compound	space group	system	method	result	expt.
AlGa$_{2}$ScIn$_{2}$N$_{6}$	Cm, monoclinic	+0.5% [001] uniaxial strain	PBEsol	lattice parameter a 12.18 angstrom; unit cell dimension b 3.329 angstrom; unit-cell edge length c 7.941 angstrom; mass density 5.599 g cm⁻³; average nearest-neighbor distance 1.975 angstrom; shortest center-to-vertex distance in the N coordination polyhedron 1.886 angstrom	-
LiBGeO$_{4}$	I$\bar{4}$, tetragonal	P = 3 GPa	PBEsol	lattice parameter a 4.466 angstrom; unit-cell edge length c 6.835 angstrom; mass density 3.761 g cm⁻³; average nearest-neighbor distance 1.581 angstrom; shortest center-to-vertex distance in the B coordination polyhedron 1.472 angstrom; longest B bond length in the first coordination shell 1.472 angstrom	LiBGeO4 (I-4) at ambient pressure: a = 4.502, c = 6.901 Å (single crystal, single-crystal XRD)